crystal	space group	system	method	result	lab value
Ti4AgGaC2	P6_3/mmc	-	DFT (r2SCAN)	energy above the convex hull 49 meV per atom; crystal binding energy relative to isolated atoms 5.65 eV atom⁻¹; N(EF) 0.51 per eV per atom; bare electronic specific heat coefficient γ 9.60 mJ/(mol K²); ρ 5.88 g/cm³	-
Ag2In2TeS3	C2	-	r2SCAN+rVV10	heat capacity Cv at 50 K 82.4 J/(mol K); heat capacity Cv at 100 K 132.8 J/(mol K); heat capacity Cv at 200 K 175.2 J/(mol K); heat capacity Cv at 298 K 187.2 J/(mol K); heat capacity Cv at 600 K 196.0 J/(mol K); heat capacity Cv at 1000 K 198.4 J/(mol K)	-
Ca2CuGa3Al4	P-4m2	-	DFT (r2SCAN)	energy above the convex hull 47 meV per atom; crystal binding energy relative to isolated atoms 3.46 eV atom⁻¹; N(EF) 0.23 per eV per atom; bare electronic specific heat coefficient γ 5.5 mJ/(mol K²); ρ 3.98 g/cm³	-
HfTiZn	P4/mmm	-	DFT (r2SCAN)	energy above the convex hull 18 meV per atom; crystal binding energy relative to isolated atoms 4.35 eV atom⁻¹; N(EF) 0.83 per eV per atom; bare electronic specific heat coefficient γ 5.88 mJ/(mol K²); ρ 9.06 g/cm³; heat of formation with spin-orbit effects included -0.176 eV atom⁻¹	-
IrNi5	Cmmm	ε_biax = -1.5% in the (010) plane	PBEsol+DMFT	Sommerfeld coefficient 39.948 mJ/(mol K²)	-
Ag6Al5	P-1	-	DFT (r2SCAN)	energy above the convex hull 45 meV per atom; crystal binding energy relative to isolated atoms 3.20 eV atom⁻¹; N(EF) 0.26 per eV per atom; bare electronic specific heat coefficient γ 6.8 mJ/(mol K²); ρ 7.19 g/cm³	-
Sr2CaGeO	P4/mmm	-	DFT (r2SCAN)	energy above the convex hull 65 meV per atom; crystal binding energy relative to isolated atoms 4.09 eV atom⁻¹; N(EF) 0.009 per eV per atom; bare electronic specific heat coefficient γ 0.10 mJ/(mol K²); ρ 4.19 g/cm³	-
CsAs3O8	C2/c	-	DFT (r2SCAN)	heat capacity Cv at 50 K 41 J/(mol K); heat capacity Cv at 100 K 85 J/(mol K); heat capacity Cv at 200 K 161 J/(mol K); heat capacity Cv at 298 K 210 J/(mol K); heat capacity Cv at 600 K 269 J/(mol K); heat capacity Cv at 1000 K 288 J/(mol K)	-
scheelite-type strontium tungsten oxide (SrWO4)	-	-	r2SCAN, quasi-harmonic to first order, at constant pressure, with the electrons' part, if any	CP (r²SCAN, T = 300 K) 115.8 J/(mol K)	heat capacity = 31.413 cal/(mol K) (298 K)
La2Rh	Pnnm	-	r2SCAN, harmonic	ratio of the frequencies just above and just below the lowest phonon gap in r2SCAN (1 for a gapless spectrum) 1; E_ZPE (r2SCAN) 14.8 meV per atom; phonon entropy at 298 K calculated with r2SCAN 153.9 J/(mol K)	-
Ni2Pd3Au	Cmmm	-	PBEsol+DMFT	Sommerfeld coefficient 55.716 mJ/(mol K²)	-
Ti3Pd2Zn3	Immm	-	DFT (r2SCAN)	energy above the convex hull 46 meV per atom; crystal binding energy relative to isolated atoms 3.75 eV atom⁻¹; N(EF) 0.43 per eV per atom; bare electronic specific heat coefficient γ 8.16 mJ/(mol K²); ρ 7.66 g/cm³	-
ScNi12B6	R-3m	-	DFT (r2SCAN)	energy above the convex hull 20 meV per atom; crystal binding energy relative to isolated atoms 5.46 eV atom⁻¹; N(EF) 0.48 per eV per atom; bare electronic specific heat coefficient γ 21.3 mJ/(mol K²); ρ 7.36 g/cm³	-
Ni2TaIn	P4/mmm	-	DFT (r2SCAN)	energy above the convex hull 85 meV per atom; crystal binding energy relative to isolated atoms 5.10 eV atom⁻¹; N(EF) 0.44 per eV per atom; bare electronic specific heat coefficient γ 4.12 mJ/(mol K²); ρ 11.45 g/cm³; heat of formation with spin-orbit effects included -0.189 eV atom⁻¹	-
GaNbWO6	P-1	-	PET-MAD, harmonic, on a structure that the potential relaxed and DFT didn't	edge ratio ν_high/ν_low of the lowest-lying vibrational band gap predicted by an ML potential (1 for a gapless spectrum) 1.06; zero-point energy from a machine-learned potential 70.1 meV per atom; vibrational entropy at 298 K by a learned potential 160.2 J/(mol K)	-
NbPdCu2	Pmmn	-	DFT (r2SCAN)	energy above the convex hull 75 meV per atom; crystal binding energy relative to isolated atoms 4.68 eV atom⁻¹; N(EF) 0.55 per eV per atom; bare electronic specific heat coefficient γ 5.16 mJ/(mol K²); ρ 9.73 g/cm³	-
Ir3Si	I4/mcm	-	DFT (r2SCAN)	phonon contribution to the entropy (T = 50 K) 11.6 J/(mol K); phonon contribution to the entropy (T = 100 K) 40.8 J/(mol K); phonon contribution to the entropy (T = 200 K) 91.6 J/(mol K); phonon contribution to the entropy (T = 298 K) 127.2 J/(mol K); phonon contribution to the entropy (T = 600 K) 194.0 J/(mol K); phonon contribution to the entropy (T = 1000 K) 244.0 J/(mol K)	-
pyrochlore La2Hf2O7	Fd-3m	-	r2SCAN+rVV10, quasi-harmonic to first order, at constant pressure, with the electrons' part, if any	CP (r²SCAN, T = 300 K) 226 J/(mol K)	heat capacity = 229.4 J/(mol K) (298.15 K, adiabatic calorimetry)
La5Co2Sn	I4/mcm	-	DFT (r2SCAN)	energy above the convex hull 73 meV per atom; crystal binding energy relative to isolated atoms 4.30 eV atom⁻¹; N(EF) 0.64 per eV per atom; bare electronic specific heat coefficient γ 12.00 mJ/(mol K²); ρ 6.81 g/cm³; heat of formation with spin-orbit effects included -0.257 eV atom⁻¹	-
InPd4BiSb2	Cc	-	PBEsol+DMFT	Sommerfeld coefficient 7.136 mJ/(mol K²)	-
TiNiCuAl	F-43m	(110) surface, 4.2 Å film	PBEsol+DMFT	Sommerfeld coefficient 5.816 mJ/(mol K²)	-
rutile magnesium difluoride (MgF2)	-	-	DFT (r2SCAN)	volume V at T = 300 K 11.01 Å3/atom; density at 300 K 3.13 g/cm³; static-lattice bulk modulus 105 GPa; 0 K bulk modulus 100 GPa; 300 K bulk modulus 99 GPa; Cp(300 K) 61.2 J/(mol K)	volume = 10.73 Å³/atom (diffraction), density = 3.15 g/cm³ (sellaite, 298 K), bulk modulus = 101.32 GPa (tetragonal), heat capacity = 63.6 J/(mol K) (polycrystal, 300 K)
Ti2N2O	Cmc2_1	-	DFT (r2SCAN)	lowest optical-branch frequency at the BZ center (negative for an imaginary mode) 113.6 cm^-1; isotropically averaged linear thermal expansion coefficient (TEC) at 300 K -2.968 10⁻⁶/K; mean Gruneisen parameter ⟨γ⟩ (300 K) -0.461; heat capacity Cp at 300 K 87.75 J/(mol K); 298.15 K entropy 86.10 J/(mol K)	-
CoAg4Cu3	Pm	-	PBEsol+DMFT	Sommerfeld coefficient 50.408 mJ/(mol K²)	-
Hf3MoC4	Pm-3m	-	DFT (r2SCAN)	lowest optical-branch frequency at the BZ center (negative for an imaginary mode) 142.3 cm^-1; isotropically averaged linear thermal expansion coefficient (TEC) at 300 K 7.665 10⁻⁶/K; mean Gruneisen parameter ⟨γ⟩ (300 K) 2.345; heat capacity Cp at 300 K 155.60 J/(mol K); 298.15 K entropy 166.48 J/(mol K)	-
CuMoSe3Te	Pm	-	PBEsol+DMFT	Sommerfeld coefficient 9.444 mJ/(mol K²)	-
V5Zn2Ga2	C2/m	-	DFT (r2SCAN)	energy above the convex hull 91 meV per atom; crystal binding energy relative to isolated atoms 3.69 eV atom⁻¹; N(EF) 0.62 per eV per atom; bare electronic specific heat coefficient γ 13.05 mJ/(mol K²); ρ 6.86 g/cm³	-
Y5AgAl2	I4/mcm	-	DFT (r2SCAN)	energy above the convex hull 34 meV per atom; crystal binding energy relative to isolated atoms 4.13 eV atom⁻¹; N(EF) 0.74 per eV per atom; bare electronic specific heat coefficient γ 14.00 mJ/(mol K²); ρ 4.63 g/cm³	-
YbRu2Ge2	I4/mmm	-	DFT (r2SCAN)	energy above the convex hull 0.0 meV per atom; crystal binding energy relative to isolated atoms 5.09 eV atom⁻¹; N(EF) 1.15 per eV per atom; bare electronic specific heat coefficient γ 13.60 mJ/(mol K²); ρ 9.76 g/cm³; heat of formation with spin-orbit effects included -0.623 eV atom⁻¹	-
SrPt2Al3	C2/m	-	DFT (r2SCAN)	energy above the convex hull 51 meV per atom; crystal binding energy relative to isolated atoms 4.94 eV atom⁻¹; N(EF) 0.42 per eV per atom; bare electronic specific heat coefficient γ 5.94 mJ/(mol K²); ρ 7.71 g/cm³; heat of formation with spin-orbit effects included -0.945 eV atom⁻¹	-
Ca5Ag2Au2	Cmce	-	DFT (r2SCAN)	energy above the convex hull 42 meV per atom; crystal binding energy relative to isolated atoms 3.06 eV atom⁻¹; N(EF) 0.52 per eV per atom; bare electronic specific heat coefficient γ 11.07 mJ/(mol K²); ρ 5.48 g/cm³; heat of formation with spin-orbit effects included -0.516 eV atom⁻¹	-
Y2HfO5	Cmcm	-	r2SCAN, harmonic, at constant volume	lattice specific heat at 298 K in the harmonic approximation (r2SCAN) 157.6 J/(mol K)	-